First-principles data

TmRbS2 (#166) by r²SCAN+rVV10 -> wavenumber shift per unit pressure of the highest-lying mode 5.6 cm-1/GPa, Grüneisen parameter of the highest-frequency mode 1.01, minimum phonon Gruneisen parameter with a low-frequency cutoff of 50 cm-1 1.01, bulk modulus (K) 51 GPa
GaRhCoMn (#216) by r²SCAN -> wavenumber shift per unit pressure of the highest-lying mode 2.7 cm-1/GPa, Grüneisen parameter of the highest-frequency mode 1.80, minimum phonon Gruneisen parameter with a low-frequency cutoff of 50 cm-1 1.8, bulk modulus (K) 169 GPa
hexagonal PdTe by r²SCAN -> wavenumber shift per unit pressure of the highest-lying mode 4.3 cm-1/GPa, Grüneisen parameter of the highest-frequency mode 2.70, minimum phonon Gruneisen parameter with a low-frequency cutoff of 50 cm-1 2.4, bulk modulus (K) 105 GPa
Ni3O8 (#148) by r²SCAN+U -> wavenumber shift per unit pressure of the highest-lying mode 0.6 cm-1/GPa, Grüneisen parameter of the highest-frequency mode 0.07, minimum phonon Gruneisen parameter with a low-frequency cutoff of 50 cm-1 0.07, bulk modulus (K) 124 GPa
Ni2CaSi (#194) by r²SCAN -> wavenumber shift per unit pressure of the highest-lying mode 5.2 cm-1/GPa, Grüneisen parameter of the highest-frequency mode 1.12, minimum phonon Gruneisen parameter with a low-frequency cutoff of 50 cm-1 0.52, bulk modulus (K) 83 GPa
Co2Ta4N (#227) by r²SCAN -> wavenumber shift per unit pressure of the highest-lying mode 3.8 cm-1/GPa, Grüneisen parameter of the highest-frequency mode 1.64, minimum phonon Gruneisen parameter with a low-frequency cutoff of 50 cm-1 0.9, bulk modulus (K) 261 GPa
D019 Co3W by r²SCAN -> wavenumber shift per unit pressure of the highest-lying mode 2.1 cm-1/GPa, Grüneisen parameter of the highest-frequency mode 1.80, minimum phonon Gruneisen parameter with a low-frequency cutoff of 50 cm-1 1.1, bulk modulus (K) 250 GPa
BaGd2O4 (Fd-3m) by r²SCAN -> wavenumber shift per unit pressure of the highest-lying mode 5.8 cm-1/GPa, Grüneisen parameter of the highest-frequency mode 1.15, minimum phonon Gruneisen parameter with a low-frequency cutoff of 50 cm-1 -1.3, bulk modulus (K) 107 GPa
monoclinic Y2O3 (#12) by r²SCAN -> wavenumber shift per unit pressure of the highest-lying mode 4.7 cm-1/GPa, Grüneisen parameter of the highest-frequency mode 1.17, minimum phonon Gruneisen parameter with a low-frequency cutoff of 50 cm-1 -1.9, bulk modulus (K) 152 GPa [expt.: bulk modulus = 159 GPa (powder, pressure-volume equation of state)]
Ti6O (P-31c) by r²SCAN -> wavenumber shift per unit pressure of the highest-lying mode 5.7 cm-1/GPa, Grüneisen parameter of the highest-frequency mode 1.57, minimum phonon Gruneisen parameter with a low-frequency cutoff of 50 cm-1 0.0, bulk modulus (K) 141 GPa